First-principles data

Crystal & Space group & System & Method & Remark & Highest optical phonon frequency at Γ [cm^-1] & experimental value \\
\hline
BeThB$_2$O$_6$ & P2$_1$, #4 & - & r2SCAN & without LO-TO splitting & 1172 & - \\
zinc-blende boron phosphide & - & external pressure of 4 GPa & PBEsol & without LO-TO splitting & 828 & BP (zinc blende, F-43m) at ambient pressure: highest zone-centre phonon = 794 cm⁻¹ (300 K, Raman scattering) \\